Computed values

According to r2SCAN, monoclinic Tc2Na3O6 (C2/m) has an E_hull of 42 meV atom⁻¹, a cohesive energy E_c of 4.74 eV/atom, a total density of states (TDOS) at E_F of 0.16 per eV per atom, a γ_band of 4.1 mJ/(mol K²) and a crystal density of 4.43 g/cm3. At the r2SCAN level, orthorhombic Zn6ZrY5 (Cmmm) shows an E_hull of 25 meV atom⁻¹, a cohesive energy E_c of 3.28 eV/atom, a total density of states (TDOS) at E_F of 0.70 per eV per atom, a γ_band of 19.9 mJ/(mol K²) and a crystal density of 5.88 g/cm3. According to r2SCAN, V8Mo4Cr (C2/m) has an E_hull of 31 meV atom⁻¹, a cohesive energy E_c of 4.94 eV/atom, a total density of states (TDOS) at E_F of 1.03 per eV per atom, a γ_band of 31.6 mJ/(mol K²) and a crystal density of 7.83 g/cm3. At the r2SCAN level, Ti6SiBi2 (P-62m) shows an E_hull of 0.0 meV atom⁻¹, a cohesive energy E_c of 4.57 eV/atom, a total density of states (TDOS) at E_F of 0.64 per eV per atom, a γ_band of 13.59 mJ/(mol K²), a crystal density of 7.26 g/cm3 and a ΔE_f with SOC of -0.398 eV/atom. At the r2SCAN level, Zr2Sn (P4/nmm) shows an E_hull of 43 meV atom⁻¹, a cohesive energy E_c of 5.40 eV/atom, a total density of states (TDOS) at E_F of 0.60 per eV per atom, a γ_band of 4.23 mJ/(mol K²), a crystal density of 7.23 g/cm3 and a ΔE_f with SOC of -0.522 eV/atom. At the r2SCAN level, trigonal Al2LaGe2 (P-3m1) shows an E_hull of 0.0 meV atom⁻¹, a cohesive energy E_c of 4.32 eV/atom, a total density of states (TDOS) at E_F of 0.35 per eV per atom, a γ_band of 4.10 mJ/(mol K²) and a crystal density of 4.99 g/cm3. Experimentally, Al2LaGe2 (P-3m1) has a Sommerfeld coefficient of 5 mJ/(mol K²) (below about 8 K, from the heat capacity). According to r2SCAN, Hf2Zr3Rh3 (Immm) has an E_hull of 100 meV atom⁻¹, a cohesive energy E_c of 6.37 eV/atom, a total density of states (TDOS) at E_F of 0.90 per eV per atom, a γ_band of 16.88 mJ/(mol K²), a crystal density of 10.46 g/cm3 and a ΔE_f with SOC of -0.603 eV/atom. At the r2SCAN level, SmCu2Si2 (I4/mmm) shows an E_hull of 0.0 meV atom⁻¹, a total density of states (TDOS) at E_F of 0.24 per eV per atom, a γ_band of 2.80 mJ/(mol K²) and a crystal density of 6.92 g/cm3.